First-principles data

With G0W0 with spin-orbit coupling, we obtain for NaScGe2O6 (#15) a calculated energy band gap of 6.7 eV. With DD-r²SCANH with spin-orbit coupling, we obtain for LaTaO4 (Cmc21) a calculated energy band gap of 5.7 eV. Calculations on AcBeGaO4 (I-4) with DFT-HSE06 yield a calculated energy band gap of 5.3 eV. Calculations on CaFe2O4-type SrIn2O4 with TASK yield a calculated energy band gap of 3.6 eV. In the lab, it shows a band gap of 3.8 eV (orthorhombic, powder, UV-vis diffuse reflectance). Calculations on FeGeO (#38) with DFT-HSE06 yield a calculated energy band gap of 0.0 eV. Calculations on NaCuCl3 (#2) with DFT-HSE06 yield a calculated energy band gap of 2.9 eV. Calculations on Co2Cr3O12 (#60) with DFT-HSE06 yield a calculated energy band gap of 2.2 eV. Calculations on YPd6Cu (#123) with DFT-r2SCAN yield a calculated energy band gap of 0.0 eV.